With r2SCAN+rVV10, we obtain for orthorhombic PdSe2 (space group Pbca) (at 300 K) a median group velocity v_g of the heat carriers in the direction of maximum thermal conductivity of 2.0 km/s and a median lifetime of heat-carrying phonons along the direction of highest thermal conductivity of 19 ps. With r²SCAN, we obtain for TaNiRh2 (space group P4/mmm) an average interband contribution to Im(ε) in the 800–2500 nm range of 26. Calculations on BaF4 (space group R-3m) with r²SCAN yield a mean Bader basin volume V_Bader of Ba of 22.3 Å^3 and a mean Bader basin volume V_Bader of F of 12.0 Å^3. With r2SCAN+rVV10 with HSE06 band edges, we obtain for antisite In on the Al sublattice in CuAu-ordered In0.5Al0.5As (space group P-4m2) (under the most favorable growth conditions for the defect) a ΔE_f(q = +1) with the Fermi energy at the VBM of 0.45 eV and a ΔE_f(q = 0) with the Fermi energy at the VBM of -0.01 eV. With r2SCAN+rVV10 with HSE06 band edges, we obtain for the NaInSe2 (10-11) (R-3m)/Pr2O3 (01-11) (P-3m1) interface (remark: 4f levels left out) a valence-band edge of NaInSe2 above that of Pr2O3 of 0.889 eV and a conduction-band edge of NaInSe2 above that of Pr2O3 of -2.52 eV. Calculations on amorphous Fe79B13Co8 with r²SCAN (remark: a learned potential made the glass) yield a mass density of 7.523 g cm⁻³, an average coordination number of 12.365, a mean bond distance of 2.511 Å and a formation energy per atom of 0.064 eV/atom. Calculations on rocksalt CaO (space group Fm-3m) (shear strain of +1.8% between the [110] and [001] directions) with HSE yield a calculated minimum direct energy gap of 5.700 eV, an E(ε) − E(0) of 1.133 meV per atom and a shear stress τ of 1.460 GPa. Measurements on unstrained CaO (NaCl structure, Fm-3m) find a smallest direct gap of 6.88 eV (2 K, at X). Calculations on Ti3GeC2 MAX phase with r²SCAN yield a unit-cell edge length a of 3.091 Å and a c-axis length of 17.792 Å. In experiments on it, a = 3.077, c = 17.76 Å (Ti3SiC2 type). With r2SCAN+rVV10, we obtain for Ag (111) (Fm-3m) grown on Y5Si3 (0001) (P6_3/mcm) a separation work of 1.89 J m⁻², a closest atomic contact across the interface of 2.67 Å and a contact potential difference of 2.17 eV. Calculations on p-type carriers in Ag5InF8 (space group C2/m) with HSE06 with spin–orbit coupling (remark: The holes are so heavy that they may hop rather than move in bands, which the calculation assumes) yield a thermoelectric power (TEP) at room temperature with doping of 1e+18 per cubic centimetre of 730 uV/K, a thermoelectric power (TEP) at room temperature with doping of 1e+19 per cubic centimetre of 532 uV/K, a thermoelectric power (TEP) at room temperature with doping of 1e+20 per cubic centimetre of 334 uV/K and a thermoelectric power (TEP) at room temperature with doping of 1e+21 per cubic centimetre of 145 uV/K. Calculations on Ge12Sb (space group C2/m) with r2SCAN+rVV10 yield a formation energy from the elements of 0.1 eV/atom. Calculations on Cd3Hg2ZnS6 (space group P3m1) with MACE-MPA-0 (machine-learned potential) yield an elastic stiffness coefficient c44 of 13.84 GPa, a Poisson's ratio (Hill) of 0.359, a longitudinal acoustic velocity (polycrystalline average) of 3.665 km/s, a v_t (polycrystal) of 1.719 km/s and a Θ_D (elastic) of 195.6 K. Calculations on Fr2Hf(BO3)2 (space group R-3m) with r²SCAN yield a 5d-projected electron count per Hf site in the occupied bands of 1.7, an occupied Hf 5d band centre relative to the VBM of -3.98 eV, a 2p-projected electron count per B site in the occupied bands of 1.0, an occupied B 2p band centre relative to the VBM of -4.63 eV, a 2p-projected electron count per O site in the occupied bands of 5.0 and an occupied O 2p band centre relative to the VBM of -2.91 eV. Calculations on La3Al4Si6 (space group P-3m1) with r²SCAN yield a reflectance at a wavelength of 450 nm of 47 %, a reflectance at a wavelength of 550 nm of 46 %, a reflectance at a wavelength of 633 nm of 43 % and a reflectance at a wavelength of 650 nm of 42 %. Calculations on the (110) CdSn3Te4 surface (space group P4/mmm) (d_slab = 12.4 Å) with HISS (remark: doubtful: it includes the strain energy of another functional's geometry) yield a surface energy of 0.1 J m⁻². Calculations on In3AlN3As (space group Cm) with r²SCAN yield a lowest Γ-point phonon frequency excluding acoustic modes (imaginary reported as negative) of 93.39 cm^-1. Calculations on Co3Si (space group Pm-3m) (+1.5% (111) biaxial strain) with SevenNet-l3i5 (machine-learned potential) yield an E(ε) − E(0) of 5.410 meV per atom and an average of the two in-plane principal stresses (tension taken as positive) of 5.326 GPa. Calculations on fcc Co with r²SCAN yield a DOS within ~0.2 eV of E_F of 0.643 states/eV per atom, a mean carrier speed at the Fermi energy of 5.466 10⁵ m/s, a spin polarisation in the vicinity of the Fermi level of -60.52 %, a maximum local spin moment of 1.958 μB and a μ_orb of the most magnetic element of 0.070 μB. In the lab, Co (cubic close-packed (fcc), nanocrystalline, Fm-3m) shows an ordered moment of 1.8 μB (film, 21.6 nm, for Co, 300 K, SQUID magnetometry). With r²SCAN, we obtain for Ti6Pd7Al16 (space group Fm-3m) a lattice vibrational free energy at 50 K of 43 meV per atom, a lattice vibrational free energy at 100 K of 40 meV per atom, a lattice vibrational free energy at 200 K of 27 meV per atom, a lattice vibrational free energy at 298 K of 4 meV per atom, a lattice vibrational free energy at 600 K of -108 meV per atom and a lattice vibrational free energy at 1000 K of -314 meV per atom. With r²SCAN, we obtain for Nb6BiSb (space group Pm-3) a ρ of 9.820 g cm⁻³, a mean distance to the closest neighbouring atom of 2.711 Å, a unit-cell edge length a of 5.316 Å, a mean separation ⟨d⟩ between antimony and its 12 closest neighbors of 2.964 Å and a mean separation ⟨d⟩ between bismuth and its 12 closest neighbors of 2.979 Å. Calculations on PbMnIn4S8 (space group R3m) with r²SCAN yield a mean Bader basin volume V_Bader of Pb of 27.6 Å^3, a mean Bader basin volume V_Bader of Mn of 11.6 Å^3, a mean Bader basin volume V_Bader of In of 17.1 Å^3 and a mean Bader basin volume V_Bader of S of 28.5 Å^3. Calculations on ScPdPt (space group P6_3/mmc) with r²SCAN yield a real dielectric function ε_1(633 nm) of 1.0 and an imaginary part of the relative permittivity at 633 nm of 15. With r2SCAN+rVV10, we obtain for In3SbS6 (space group P2_1/m) a mean Bader basin volume V_Bader of In of 16.2 Å^3, a mean Bader basin volume V_Bader of Sb of 20.2 Å^3 and a mean Bader basin volume V_Bader of S of 26.8 Å^3. With HSE, we obtain for CsRb2UCl6 (space group P2_1/c) a max abs(m) in U atomic spheres of 2.72 μB.